When rhombohedral MnS3 in R-3 is calculated with PBE, the largest atomic moment is 4.06 μB, the magnetisation is 0.00 T and the lead of parallel spins over the best other order is -111 meV per magnetic atom.
When trigonal Ni2SbTe2 in P-3m1 is calculated with r2SCAN+rVV10, the largest atomic moment is 0.49 μB, the magnetisation is 0.00 T, the size of the spin polarisation at Fermi level is 0.0 % and the lead of parallel spins over the best other order is -8 meV per magnetic atom.
When tetragonal LuCrFeSi2 in P4/nmm is calculated with r²SCAN, the largest atomic moment is 2.76 μB, the magnetisation is 0.00 T, the size of the spin polarisation at Fermi level is 0.0 % and the lead of parallel spins over the best other order is -150 meV per magnetic atom.
When tetragonal GdIn4Te5 in I4/m is calculated with r2SCAN+rVV10 (remark: the magnetic order is undecided), the largest atomic moment is 7.05 μB, the magnetisation is 0.00 T, the size of the spin polarisation at Fermi level is 0.0 % and the lead of parallel spins over the best other order is -2 meV per magnetic atom.
We ran r2SCAN+U on monoclinic AgPdCrF6 in P2/m and found that its largest atomic moment is 2.42 μB, its magnetisation is 0.00 T and its lead of parallel spins over the best other order is -85 meV per magnetic atom.
When rhombohedral CoMnN2 in R-3m is calculated with r²SCAN, the largest atomic moment is 3.09 μB, the magnetisation is 0.00 T and the size of the spin polarisation at Fermi level is 0.0 %.
We ran r2SCAN+U on triclinic KCoPdF6 in P1 and found that its largest atomic moment is 2.54 μB and its magnetisation is 0.00 T.
We ran r²SCAN on monoclinic Cu2GeO4 in C2/m and found that its largest atomic moment is 0.57 μB, its magnetisation is 0.00 T and its lead of parallel spins over the best other order is -16.2 meV per magnetic atom. In the lab, Cu2GeO4 (I41/amd) shows an ordered moment of 0.89 μB (for Cu, 2 K, neutron powder diffraction).
When cubic Ti3Pt4Ge4 in P-43m is calculated with r²SCAN (remark: the magnetic order is undecided), the largest atomic moment is 0.08 μB, the magnetisation is 0.03 T, the size of the spin polarisation at Fermi level is 30 % and the lead of parallel spins over the best other order is 1 meV per magnetic atom.
When La3CuZn2Sn3 in P-62m is calculated with r²SCAN, the largest atomic moment is 0.09 μB, the magnetisation is 0.04 T, the size of the spin polarisation at Fermi level is 16 % and the lead of parallel spins over the best other order is 0.6 meV per magnetic atom.
When rhombohedral MnGeTe3 in R-3 is calculated with PBE, the largest atomic moment is 3.51 μB, the magnetisation is 0.27 T, the size of the spin polarisation at Fermi level is 68 % and the lead of parallel spins over the best other order is 22 meV per magnetic atom.
When tetragonal Cs2KOsO6 in P4mm is calculated with r²SCAN, the largest atomic moment is 0.91 μB and the magnetisation is 0.06 T.
We ran r²SCAN on tetragonal Ba2Y5Mg6 in P4/mmm (remark: the magnetic order is undecided) and found that its largest atomic moment is 0.14 μB, its magnetisation is 0.02 T, its size of the spin polarisation at Fermi level is 3 % and its lead of parallel spins over the best other order is 3 meV per magnetic atom.
When hexagonal Gd(OH)3 in P6_3/m is calculated with r²SCAN, the largest atomic moment is 6.91 μB, the magnetisation is 0.00 T and the lead of parallel spins over the best other order is -1 meV per magnetic atom. As measured, it has a saturation moment per atom of 0.9986 μB (powder, in a saturating field, 2 K, SQUID magnetisation).
We ran r²SCAN on hexagonal ordered Hf0.5Ti1.5Sn in P-6m2 and found that its largest atomic moment is 0.78 μB, its magnetisation is 0.00 T and its size of the spin polarisation at Fermi level is 0.0 %.
When rhombohedral Tm6ReO12 in R-3 is calculated with r²SCAN (remark: 4f moments left out; the magnetic order is undecided), the largest atomic moment is 0.46 μB, the magnetisation is 0.05 T and the lead of parallel spins over the best other order is 0.0 meV per magnetic atom.